[r²SCAN+rVV10] LaPdSb (space group P63mc): mean atomic volume = 25.1 Å³/atom
[r²SCAN] Li4Mn2AgAs3 (space group Imm2): net spin moment = 0.00 μB/atom
[GGA-PBE] Gd2Sr5Se4S4 (space group No. 65): mean atomic volume = 29.5 Å³/atom
[the Bethe-Salpeter equation (on r²SCAN's bands)] SnBrF (space group No. 62): BSE binding energy of the lowest singlet exciton = 0.342 eV, E(first bright exciton) − E(S1) = 0.000 meV, splitting between the lowest singlet and the first non-dark singlet = 0.000 meV, total oscillator strength of the first bright excitonic transition = 0.55 per nm³, oscillator strength f of the lowest-energy bright exciton, maximized over light polarization = 1.7 per nm³
[r²SCAN] UTm2O6 (space group No. 71), temperature: 300: largest principal value of the r2SCAN BTE lattice thermal conductivity tensor at room temperature = 9.54 W/m-K, κL (avg., isotopically pure, 300 K, r2SCAN-BTE) = 9.23 W/m-K, four-phonon scattering rate of heat-carrying phonons normalized to their total rate at room temperature (Boltzmann equation, r2SCAN functional) = 5 %, phonon mean-free-path at a normalised accumulated thermal conductivity of 0.5 at room temperature (Peierls–Boltzmann equation, r²SCAN) = 30.2 nm
[PET-MAD-S 1.6 (machine-learned potential)] ordered Ta0.5Nb0.5C (space group No. 123): lowest zone-center optical phonon frequency (negative if imaginary) = 28.82 cm-1
[r²SCAN] LaAgS (space group No. 129): ρ_calc = 6.33 g cm⁻³, E_hull (compound itself excluded from the hull) = 194 meV atom⁻¹, E_coh = 4.68 eV per atom, density of states at the Fermi level = 0.33 per eV per atom
[LDA] WSSe, freestanding sheet, bilayer, 180° twist, S on top of W: bilayer binding energy = 0.213 J/m^2
[r²SCAN+rVV10] TaNS (space group Pmmn): static dielectric constant ε0 = 44.0
[GGA-PBEsol] ordered Cd0.5Zn0.5Se (space group No. 115): lowest zone-center optical phonon frequency (negative if imaginary) = 52.47 cm-1
[PBE force theorem, Monte Carlo] FeCsO2 (space group No. 122), transition: Néel: AFM transition temperature T_N from force-theorem Jij = 1679 K
[GGA-PBEsol] TlY (space group No. 166): a = 5.285 Å, c lattice constant = 6.475 Å, ρ_calc = 9.329 g cm⁻³, average nearest-neighbor distance = 3.236 Å, mean Tl–neighbor distance (8 nearest neighbors) = 3.237 Å
[r²SCAN] Al5AgS8 (space group No. 216): enthalpy of formation = -1.12 eV per atom
[r²SCAN] Ga2Zn (space group No. 123): mean atomic volume = 17.2 Å³/atom
[GGA-PBE] rock-salt tantalum monocarbide (space group No. 225), P = 10 GPa: electronic density of states near the Fermi level (within about 0.2 eV) = 0.301 states/eV per atom, avg. Fermi velocity vF = 9.956 10⁵ m/s
[HSE06] LuLiO2 (space group No. 227): calculated band gap = 5.84 eV
[r²SCAN] Al2RhMo (space group No. 123): lowest zone-center optical phonon frequency (negative if imaginary) = 77.53 cm-1
[r²SCAN+D4] Si2Te3I2 (space group P-1): ρ_calc = 4.30 g cm⁻³, E_hull (compound itself excluded from the hull) = 34 meV atom⁻¹
[GGA-PBEsol] silicon dioxide (space group No. 1), Ga_Si (site 1 of 4), site fraction 1/8: net magnetic moment of the simulation cell (spin only) = 1 Bohr magnetons, largest on-site spin moment = 0.213 Bohr magnetons
[PET-OMat-S (machine-learned potential)] ordered NiGe0.5Si0.5 (space group No. 25), (110) surface, film 9.1 angstroms in thickness: surface energy = 0.79 J/m^2
[r²SCAN] cubic cesium tin triiodide: enthalpy of formation = -1.05 eV per atom
[r²SCAN] AlB2-type scandium diboride: mean atomic volume = 10.1 Å³/atom; vs experiment: volume 10.08 Å³/atom (diffraction)
[r²SCAN+rVV10] Gd2NBr2 (space group No. 166): net spin moment = 2.97 μB/atom
[HSE06] antimony sulfide bromide (space group No. 62): calculated minimum direct band gap = 2.57 eV; vs experiment: band gap 2.22 eV
[PBE0@PBE] Mg2H2GeO5 (space group No. 44), +3% [010]/[001] shear strain: calculated lowest direct bandgap = 6.531 eV
[r²SCAN+rVV10] B2PN (space group No. 8): hole conductivity effective mass (directional harmonic mean) = 0.468 m0
[GGA-PBEsol] Au2Lu (space group No. 139): electronic density of states near the Fermi level (within about 0.2 eV) = 0.319 states/eV per atom, avg. Fermi velocity vF = 7.082 10⁵ m/s, G_VRH = 49.68 GPa, isotropic Young's modulus in the Voigt–Reuss–Hill (VRH) scheme = 131.8 GPa, elastic stiffness constant C11 = 155.4 GPa, elastic stiffness constant C12 = 113.8 GPa
[r²SCAN, for the best-conducting or the mean polarisation] Sc2In6SnC (space group R-3m): lowest plasmon energy (best-conducting or mean polarization) = 11.99 eV
[r²SCAN] NbReSi4 (space group Cmmm): net spin moment = 0.00 μB/atom
[GGA-PBEsol] cobalt aluminum oxide (space group No. 227): largest on-site spin moment = 2.351 Bohr magnetons; vs experiment: ordered moment 1.9 μB (spinel, for Co, collinear, along [001])
[r²SCAN] CrMgF3 (space group No. 221): net spin moment = 1.00 μB/atom
[r²SCAN+rVV10] Ni3Hf3Sb4 (space group No. 160): ρ_calc = 9.30 g cm⁻³, E_hull (compound itself excluded from the hull) = 107 meV atom⁻¹, E_coh = 5.14 eV per atom, density of states at the Fermi level = 0.30 per eV per atom